r²SCAN predicts that Ba2Cu2SeSF2 (P4mm) has a largest ω_LO among the polar modes of 365 cm-1.
r²SCAN predicts that CdZn3O4 (Pmn21) has a Frohlich constant for electrons of 0.582, a binding energy of the electron polaron of 38 meV, a m*_pol (electron) of 0.17 mₑ, a Fröhlich coupling constant α for holes of 1.81, a h⁺ polaron binding energy of 119 meV and a hole polaron effective mass of 2.6 mₑ.
r²SCAN predicts that Cs2TiNb6O18 (P-3m1) has a computed direct band gap of 3.10 eV.
HISS gives LaScCu2 (Fm-3m) a density of states within about 0.2 eV of the Fermi energy of 0.512 states/eV per atom.
HSE predicts that the Si0.5Ge0.5/Si(111) heterojunction with S on an interfacial Ge or Si site (1.95×10¹⁴ cm⁻²) (remark: the alloy is an ordered stand-in) has an energy on the substitutional site in the interior of Si relative to the main interface site of 0.08 eV, an energy difference ΔE (substitutional site in the 2nd Si atomic plane minus main interfacial site) of 0.00 eV and a relative energy (Si site in bulk-like Si0.5Ge0.5 vs. main interface site) of 0.17 eV.
r2SCAN+U gives CsCuAsO4 (C2/m) a Cu quadrupolar coupling constant C_Q (absolute value) of 45.7 MHz, a highest NQR transition frequency for Cu of 23.4 MHz, a principal EFG component V_zz at the As site of -8.06 ×10²¹ V/m², an asymmetry parameter of the electric field gradient at As of 0.62, an As quadrupolar coupling constant C_Q (absolute value) of 60.6 MHz and a highest NQR transition frequency for As of 32.2 MHz.
r²SCAN gives HfCo6Ga5 (Cmmm) a mean Bader charge on hafnium atoms of 1.46 e, a mean Bader charge on cobalt atoms of -0.42 e and a mean Bader charge on gallium atoms of 0.22 e.
BEEF-vdW gives a neutral Y-on-Zn antisite in Y8IrZn2 (P-1) (33-atom cell, from the pure elements) (remark: doubtful: it includes the strain energy of another functional's geometry) an E_form of 1.66 eV.
r²SCAN predicts that LaCuAuIn (F-43m) has an ε″ (interband, 0.5 eV) of 52, an ε″ (interband, 0.75 eV) of 73, an ε″ (interband, 1 eV) of 56, an ε″ (interband, 1.25 eV) of 39, an ε″ (interband, 1.5 eV) of 30 and an ε″ (interband, 2 eV) of 11.
HSE gives Si replacing Al (Si_Al) in GaAl2P3 (Cc) (Wyckoff position 4a (0.5, 0.08, 0.5)) a (0/+1) level relative to the valence band maximum of 2.24 eV and a donor ionization energy (0/+1) of 0.05 eV.
r2SCAN+rVV10 with HSE06 band edges gives I replacing Se (I_Se) in AgScP2Se6 (P-31c) (remark: further charges may be stable) a (-1/+1) level relative to the valence band maximum of 1.11 eV and a (-1/+1) level's depth below the conduction band minimum of 1.27 eV.
HSE06 with r2SCAN's spin-orbit shift gives zirconium nitride bromide/molybdenum disulfide bilayer a computed band gap of the bottom layer of 2.07 eV and a computed band gap of the top layer of 2.58 eV.
r²SCAN gives Mg4AuZn3 (R-3m) an ε″ (interband, 3 eV) of 6.9 and an ε″ (interband, 5 eV) of 2.0.
r²SCAN gives Ba3Nb6Si4O26 (P-62m) (remark: has imaginary modes) an optical dielectric constant of 4.23, a real part of the refractive index of 2.06, a n_max − n_min of 0.199, a R (below E_g) of 0.119, an optical polarizability of 67.7 Å³ per formula unit and a largest ω_LO among the polar modes of 1223 cm-1.
r²SCAN predicts that La3YRu2 (C2/m) has an intraband plasma frequency of 2.70 eV, a Fermi velocity v_F (rms) of 3.59 ×10⁵ m/s, a λ × ρ_0 of 26.1 ×10⁻¹⁶ Ω m², a lowest plasma frequency ω_p of 2.01 eV, a Drude plasma energy (maximum over directions) of 3.09 eV and a ρλ product along the best axis of 21.7 ×10⁻¹⁶ Ω m².
PET-OMAD-S (machine-learned potential) gives stannite-type Cu2ZnGeSe4 ([110] axis strained uniaxially by +3%) a cell volume per atom of 21.6 Å³ per atom. Experiment gives unstrained Cu2ZnGeSe4 (I-42m) a volume of 21.73 Å³/atom (diffraction).